Calculated properties

At the HSE06 level, PTa [I4_1md] (+3% (100) biaxial strain) shows a calculated band gap of 0.00 eV. In the lab, unstrained PTa (I41md) shows a band gap of 0 eV (metallic, no gap).
At the HSE06 level, CaTeO4 [P2/c] (on the lattice of CaWO4) shows a calculated band gap of 4.12 eV.
According to HSE06, 4H(a)-Se2Ta has a calculated band gap of 0.00 eV. In experiments on Se2Ta (P63/mmc), the band gap is 0 eV (a metal, no gap).
According to DD-r²SCANH, LiSiBO4 [I-4] has a calculated band gap of 11.03 eV.
At the HSE06 level, CdO6V2 [C2/m] shows a calculated band gap of 4.29 eV.
At the r²SCAN level, GeLa3Ru [Pm] shows a calculated band gap of 0.00 eV.
At the rSCAN level, Mg2S3Se2Sn3 [R-3m] shows a calculated band gap of 0.29 eV.
According to r²SCAN, Pd2Ti [I4/mmm] (+3% uniaxial strain parallel to [100]) has a calculated band gap of 0.00 eV.
At the r²SCAN+D3(BJ)-ATM+SOC level, Mo2TaW [C2/m] shows a calculated band gap of 0.00 eV.
According to PBEsol, NbS [P4/nmm] has a calculated band gap of 0.00 eV.
At the r²SCAN level, N3Ni15Rb [Cmmm] shows a calculated band gap of 0.00 eV.
According to HSE06, Cd9Hg2Sr [I4_1/amd] has a calculated band gap of 0.00 eV.